Reported measurements

PdSbSe (P213, Z = 4) by measurement -> cell volume V 252.8 Å³